First-principles data

## rhombohedral BaBiO$_{3}$ (space group R-3), +3.38% shear, axes [1-100] and [0001]
optB88-vdW results
remark: doubtful: the cells may differ in a second way, such as a distortion that only some of them made, so their differences needn't come from the stated change; without LO-TO splitting
highest-frequency Γ mode without LO–TO splitting: 455 cm⁻¹
experimental value: unstrained BaBiO3 (monoclinic distorted perovskite, C2/m): highest zone-centre phonon 570 cm⁻¹ (Raman scattering)

## Cu$_{2}$FeSnS$_{4}$ (space group P-42m)
r²SCAN+U results
remark: without LO-TO splitting
highest-frequency Γ mode without LO–TO splitting: 329 cm⁻¹
experimental value: Cu2FeSnS4 (I-42m): highest zone-centre phonon 350 cm⁻¹ (nanostructure, 295 K, far-infrared reflectivity)

## ZnHgSSe (space group P3m1), -1.5% biaxial strain in the (10-10) plane
Stillinger-Weber (force field) results
remark: without LO-TO splitting
highest-frequency Γ mode without LO–TO splitting: 415 cm⁻¹

## CsIrTe$_{2}$ (space group P-3m1)
PBEsol results
remark: without LO-TO splitting
highest-frequency Γ mode without LO–TO splitting: 179 cm⁻¹

## Ga$_{2}$FeAsS$_{3}$ (space group Cm)
SevenNet-0 (machine-learned potential) results
remark: not the ground state; without LO-TO splitting
highest-frequency Γ mode without LO–TO splitting: 359 cm⁻¹

## scheelite-type AgReO$_{4}$
r²SCAN results
remark: without LO-TO splitting
highest-frequency Γ mode without LO–TO splitting: 958 cm⁻¹
experimental value: highest zone-centre phonon 943 cm⁻¹ (powder, Raman)

## Zn$_{2}$HgAsI$_{3}$ (space group Pm)
PET-OMAD-S (machine-learned potential) results
remark: without LO-TO splitting
highest-frequency Γ mode without LO–TO splitting: 256 cm⁻¹

## Ti$_{2}$Ni (space group I4/mmm), biaxial ε$_{∥}$ = +1.2%, (001) plane
r²SCAN results
remark: without LO-TO splitting
highest-frequency Γ mode without LO–TO splitting: 326 cm⁻¹

## CsLiZnF$_{6}$ (space group P312)
PET-OMat-S (machine-learned potential) results
remark: without LO-TO splitting
highest-frequency Γ mode without LO–TO splitting: 436 cm⁻¹

## Ca2ZnN2 (space group C2/m)
PBEsol results
remark: without LO-TO splitting
highest-frequency Γ mode without LO–TO splitting: 591 cm⁻¹

## CaSc$_{2}$ZrO$_{6}$ (space group R3), at 7.5 gigapascals
r²SCAN results
remark: without LO-TO splitting
highest-frequency Γ mode without LO–TO splitting: 697 cm⁻¹

## AgBi$_{2}$RuO$_{6}$ (space group R3)
r²SCAN results
remark: without LO-TO splitting
highest-frequency Γ mode without LO–TO splitting: 614 cm⁻¹

## CsNdTa$_{2}$O$_{7}$ (space group P4/mmm)
r²SCAN results
remark: has imaginary modes; without LO-TO splitting
highest-frequency Γ mode without LO–TO splitting: 925 cm⁻¹

## rock-salt AgBr
r²SCAN-L results
remark: without LO-TO splitting
highest-frequency Γ mode without LO–TO splitting: 81 cm⁻¹
experimental value: highest zone-centre phonon 85 cm⁻¹ (25 K, far-infrared reflection)

## Cu3Au-type ZrPt$_{3}$
optB88-vdW results
remark: without LO-TO splitting
highest-frequency Γ mode without LO–TO splitting: 166 cm⁻¹

## BaSi$_{2}$ (space group P6/mmm)
PBEsol results
remark: without LO-TO splitting
highest-frequency Γ mode without LO–TO splitting: 438 cm⁻¹
experimental value: BaSi2 (orthorhombic, Pnma): highest zone-centre phonon 486 cm⁻¹ (film, Raman microscopy)

## Pb3CdTe4 (space group R-3m)
r²SCAN+rVV10 results
remark: without LO-TO splitting
highest-frequency Γ mode without LO–TO splitting: 123 cm⁻¹

## SiC (space group Pnnm)
r²SCAN results
remark: without LO-TO splitting
highest-frequency Γ mode without LO–TO splitting: 912 cm⁻¹
experimental value: SiC (3-layer polytype, F-43m): highest zone-centre phonon 795 cm⁻¹ (Raman)

## CsRbThPbS$_{4}$ (space group P2/m)
MACE-MPA-0 (machine-learned potential) results
remark: without LO-TO splitting
highest-frequency Γ mode without LO–TO splitting: 269 cm⁻¹

## BiN$_{2}$F$_{5}$ (space group Immm)
HSE06+D3(BJ) results
remark: without LO-TO splitting
highest-frequency Γ mode without LO–TO splitting: 2481 cm⁻¹

## TaRuCoZn (space group F-43m)
PBEsol results
remark: without LO-TO splitting
highest-frequency Γ mode without LO–TO splitting: 237 cm⁻¹

## TiCuSi (space group Pnma)
r²SCAN results
remark: without LO-TO splitting
highest-frequency Γ mode without LO–TO splitting: 404 cm⁻¹

## In$_{2}$Ga$_{3}$N$_{5}$ (space group I-4m2), at 2 gigapascals
r²SCAN results
remark: without LO-TO splitting
highest-frequency Γ mode without LO–TO splitting: 682 cm⁻¹

## MgCd$_{4}$Te$_{5}$ (space group I-4m2)
r²SCAN+rVV10 results
remark: without LO-TO splitting
highest-frequency Γ mode without LO–TO splitting: 271 cm⁻¹

## MnCoCd$_{2}$ (space group P4/mmm)
r²SCAN results
remark: without LO-TO splitting
highest-frequency Γ mode without LO–TO splitting: 211 cm⁻¹

## Ba$_{4}$Ti$_{11}$O$_{26}$ (space group P1)
r²SCANh results
remark: without LO-TO splitting
highest-frequency Γ mode without LO–TO splitting: 930 cm⁻¹

## Sc$_{2}$AsO$_{2}$ (space group I4/mmm)
PBEsol results
remark: without LO-TO splitting
highest-frequency Γ mode without LO–TO splitting: 630 cm⁻¹

## beta-MgAgSb (space group P4/nmm), +1.5% biaxial strain in the (100) plane
r²SCAN results
remark: without LO-TO splitting
highest-frequency Γ mode without LO–TO splitting: 194 cm⁻¹

## MgAg$_{2}$SnS$_{4}$ (space group P-42m), biaxial ε$_{∥}$ = -2%, (001) plane
PBEsol results
remark: without LO-TO splitting
highest-frequency Γ mode without LO–TO splitting: 357 cm⁻¹

## AlGeSe$_{3}$ (space group P-31m)
r²SCAN+rVV10 results
remark: without LO-TO splitting
highest-frequency Γ mode without LO–TO splitting: 341 cm⁻¹

## HfRhIrSn (space group F-43m)
HSE06 results
remark: without LO-TO splitting
highest-frequency Γ mode without LO–TO splitting: 163 cm⁻¹

## BaOsO3 (space group Pm-3m), at 16 GPa
LDA results
remark: without LO-TO splitting
highest-frequency Γ mode without LO–TO splitting: 723 cm⁻¹